Calculated properties

1. ordered ZrGe0.5Si0.5O4 (No. 82): r²SCAN ΔHf -3.12 eV per atom
2. Fe3GaSi2 (No. 19): r²SCAN ΔHf -0.16 eV per atom
3. Mg2Pd2Al (No. 71): r²SCAN ΔHf -0.65 eV per atom
4. La2IrPt4Ga3 (No. 115): r²SCAN ΔHf -0.91 eV per atom
5. ordered Cs2Ga2.5Al0.5 (No. 5): r²SCAN ΔHf -0.14 eV per atom
6. tantalum disilicide (TaSi2) (No. 62): PET-OMat-S (machine-learned potential) ΔHf -0.39 eV per atom; vs measured: TaSi2 (P6222): formation enthalpy -28 kcal/mol (approximate value)
7. LaRhIn5 (No. 123): LDA ΔHf -0.53 eV per atom
8. ordered ScAs0.5P0.5 (No. 141): r²SCAN ΔHf -1.64 eV per atom
9. Zr6Pd5Au (No. 12): r²SCAN ΔHf -0.59 eV per atom
10. A15 Nb3Pb: r2SCANh ΔHf -0.02 eV per atom; vs measured: formation enthalpy -41.6 kJ/mol (high-temperature direct synthesis calorimetry)
11. lutetium oxyselenide (Lu2O2Se) (No. 164): r²SCAN ΔHf -3.35 eV per atom
12. HoFeC2 (No. 38): r²SCAN ΔHf -0.31 eV per atom
13. HfNb2Ru3N6 (No. 149): r²SCAN ΔHf -0.49 eV per atom
14. Nb2Pt3S8 (No. 55): r²SCAN ΔHf -0.88 eV per atom
15. PmP2O6Br (C2/m): r2SCAN+rVV10 ΔHf -2.63 eV per atom
16. La6Zn5Al (No. 65): r²SCAN ΔHf -0.34 eV per atom
17. Ti3Cu2Al4 (No. 12): HSE06 (remark: doubtful: it includes the strain energy of another functional's geometry) ΔHf -0.37 eV per atom
18. RbMgScTe3 (No. 11): r2SCAN+rVV10 ΔHf -1.31 eV per atom
19. In5N3As2 (No. 5): r²SCAN ΔHf -0.09 eV per atom
20. scheelite-type barium tungstate (No. 88), started as I41/a: LDA ΔHf -2.91 eV per atom; vs measured: formation enthalpy -1703 kJ/mol (298 K)
21. VCoSi (F-43m): SevenNet-l3i5 (machine-learned potential) ΔHf -0.43 eV per atom
22. TiRuTaVO8 (No. 44): PBEsol ΔHf -2.37 eV per atom
23. TiNbMo2S8 (No. 187): r2SCAN+D3(BJ) ΔHf -1.18 eV per atom
24. Ni2AgPt4 (No. 44): r²SCAN ΔHf -0.01 eV per atom
25. Mo3Al (Fm-3m): HSE06 (remark: doubtful: it includes the strain energy of another functional's geometry) ΔHf 0.01 eV per atom
26. fergusonite lanthanum niobate (No. 15): SevenNet-l3i5 (machine-learned potential) (remark: doubtful) ΔHf -3.10 eV per atom
27. ordered SrMn2Sn0.5Si1.5 (No. 38): HSE06 (remark: doubtful: it includes the strain energy of another functional's geometry) ΔHf -0.06 eV per atom
28. Mg5Pd4Al (No. 123): r²SCAN ΔHf -0.58 eV per atom
29. ZrPdSi (No. 11): r²SCAN ΔHf -1.03 eV per atom
30. K2Pb2Ge2O7 (No. 147): r²SCAN ΔHf -1.76 eV per atom
31. ordered Hg0.75Cd0.25S0.5Se0.5 (No. 35): PBEsol ΔHf -0.30 eV per atom
32. scheelite-type sodium perrhenate: r²SCAN ΔHf -1.98 eV per atom; vs measured: formation enthalpy -1057.1 kJ/mol, or -1.826 eV/atom (298 K)